First-principles data

amorphous Ge17Se64Te19 was studied in r²SCAN with HSE06's shift (remark: a learned potential made the glass), where its optical constant n at 1550 nm equals 2.895. Ni3Ir2Ga3 (space group No. 65) was studied in r2SCAN, where its R(450 nm) equals 50 %, its R(550 nm) equals 60 %, its R(633 nm) equals 62 % and its R(650 nm) equals 62 %. Zn2In2Ga (space group P4/mbm) was studied in r2SCAN, where its minimum Zn–Zn interatomic distance equals 2.55 Å, its distance between the nearest zinc and gallium atoms equals 2.70 Å and its distance between the nearest zinc and indium atoms equals 2.86 Å. Within r²SCAN+rVV10, Cu2MnSnTe4 (space group No. 121) is found to have a phonon free energy Fph(50 K) of 21 meV atom⁻¹, a phonon free energy Fph(100 K) of 15 meV atom⁻¹, a phonon free energy Fph(200 K) of -12 meV atom⁻¹, a phonon free energy Fph(298 K) of -51 meV atom⁻¹, a phonon free energy Fph(600 K) of -213 meV atom⁻¹ and a phonon free energy Fph(1000 K) of -488 meV atom⁻¹. RbNaMoO4 (space group P21/m) was studied in r2SCAN, where its effective electron mass at 17° to the a direction equals 3.4 m₀, its conduction-band effective mass along b equals 6.9 m₀ and its me* at 17° from the ab-plane normal equals 8.5 m₀. Within r²SCAN+SOC, hexagonal strontium manganese trioxide (space group No. 194) is found to have a magneto-crystalline anisotropy energy density K_MCA of -0.18 MJ/m³ and a magnetocrystalline anisotropy energy of -0.066 meV per magnetic atom. Within HSE06, a vacancy on the Ba sublattice (V(Ba)) in Ba2MgBiSb (space group No. 36) (site at 0 0.03 0, multiplicity 4, Wyckoff letter a) is found to have a (-1/-2) thermodynamic transition level above the valence band edge of 0.17 eV and a (-1/-2) thermodynamic transition level below the conduction band edge of 1.02 eV. Within r²SCAN+rVV10 with HSE06 band edges, a vacancy on the In sublattice (V(In)) in BiIn2GaS6 (space group No. 11) (Wyckoff position 2e (0.24, 0.25, 0.78), at the chemical potential limit most favorable to the defect) is found to have a formation energy in the +3 charge state with the Fermi level at the valence band maximum of -0.18 eV, a formation energy in the +2 charge state with the Fermi level at the valence band maximum of 0.43 eV, a formation energy in the +1 charge state with the Fermi level at the valence band maximum of 0.49 eV, a formation energy in the 0 charge state with the Fermi level at the valence band maximum of 2.34 eV, a formation energy in the -1 charge state with the Fermi level at the valence band maximum of 3.21 eV and a formation energy in the -3 charge state with the Fermi level at the valence band maximum of 5.95 eV. YCoSb2 (space group No. 129) was studied in r2SCAN, where its net magnetic moment μ equals 0.00 Bohr magnetons per atom. Within MPB, on r²SCAN with the gap of HSE06, zinc-blende boron monophosphide (remark: the shortest wavelength that was tried) is found to have a shortest wavelength with anomalous dispersion in a waveguide of 722 nm. the (211) Ca2GaSbN4 surface (space group No. 31) was studied in r2SCAN, where its surface energy γ equals 1.05 J/m2. Within r2SCAN, Li2Cu2ZrS4 (space group No. 12) is found to have a formation enthalpy of -1.21 eV per atom. Within r2SCAN, Sr3B2S6 (space group C2/c) is found to have a net magnetic moment μ of 0.00 Bohr magnetons per atom. Within HSE06+SOC, holes in BiScO3 (space group C2/c) is found to have a Seebeck coefficient at 900 K and a carrier concentration of 1e+18 cm⁻³ of 817 μV/K, a Seebeck coefficient at 900 K and a carrier concentration of 1e+19 cm⁻³ of 619 μV/K, a Seebeck coefficient at 900 K and a carrier concentration of 1e+20 cm⁻³ of 422 μV/K and a Seebeck coefficient at 900 K and a carrier concentration of 1e+21 cm⁻³ of 232 μV/K. Within PBEsol, NbV3Ge8 (space group Immm) is found to have a near-Fermi-level density of states (DOS, window half-width ≈ 0.4 eV) of 0.444 states/eV per atom. Within PET-OMat-S (machine-learned potential), half-Heusler TaFeSb (space group No. 216) is found to have a bulk modulus B of 171 GPa. N replacing S (N(S)) in Cu2CdGeTeS3 (space group No. 8) (site at 0.88 0 0.73, multiplicity 2, Wyckoff letter a) was studied in HSE06, where its (0/-1) thermodynamic transition level above the valence band edge equals 0.71 eV and its (0/-1) thermodynamic transition level below the conduction band edge equals 0.49 eV. Within r2SCAN, Mn2TaAl (space group No. 123) is found to have a Ta quadrupolar coupling magnitude of 607 MHz, a highest NQR transition frequency for Ta of 130 MHz, a Vzz(Al) of 1.55 ×10²¹ V/m², an aluminum electric field gradient (EFG) asymmetry parameter of 0.00, an Al quadrupolar coupling magnitude of 5.51 MHz and a highest NQR transition frequency for Al of 1.65 MHz. Ba2Zr7O16 (space group No. 148) was studied in r2SCAN, where its bulk modulus B equals 187 GPa. MgGe2Te3 (space group No. 71) was studied in HSE06, where its ε_inf equals 30.3, its refractive index (RI) equals 5.50, its linear birefringence equals 1.646, its R (below Eg) equals 0.479 and its electronic polarisability equals 34.2 Å³ per formula unit. Within r²SCAN+SOC, Sc2PbGe (space group No. 6) is found to have a mean atomic volume of 22.1 Å^3/atom. Within r2SCAN, titanium disilicide on top of aluminum nitride (0001) is found to have an energy per unit interface area of 1.88 J/m2. Within MACE-MPA-0 (machine-learned potential), In3AlAs2Sb2 (space group P3m1) is found to have a mean atomic volume of 31.1 Å^3/atom. Within r²SCAN+rVV10, Na2CeSnSe4 (space group No. 10) is found to have a formation enthalpy of -1.36 eV per atom. Within r2SCAN, the (11-20) Au7Hg surface (space group No. 187) (remark: perhaps lowered by a distortion) is found to have a surface energy γ of 0.77 J/m2. Within r²SCAN+rVV10, TlInICl (space group No. 160) is found to have a Cl quadrupolar coupling magnitude of 0.254 MHz and a highest NQR transition frequency for Cl of 0.127 MHz. Within rev-vdW-DF2, La2ZrS5 (space group No. 62) is found to have a cell parameter a of 11.413 Å, a lattice constant b of 8.233 Å and a cell length c of 7.374 Å. In the lab, La2ZrS5 (Pnma) shows a = 11.478, b = 8.201, c = 7.38 Å (100 K, diffraction, on the paper's own axes). Within r²SCAN+SOC, BaCuSeF (space group No. 129) is found to have an undoped electrical conductivity over relaxation time at 900 K of 0.00023 ×10¹⁸ per Ω m s. KBC7 (space group No. 6) was studied in r2SCAN, where its theoretical VBM–CBM gap equals 0.00 eV. RbSrMnBr5 (space group No. 15) was studied in r²SCAN+U+rVV10, where its saturation magnetization equals 0.20 T. Within HSE06, AlCl3 (space group R-3c) is found to have a theoretical VBM–CBM gap of 4.71 eV. A Ru interstitial defect (Ru(i)) in Si (elemental silicon) (growth conditions most conducive to defect formation) was studied in r²SCAN with HSE06 band edges, where its defect formation energy at mid-gap equals 3.31 eV.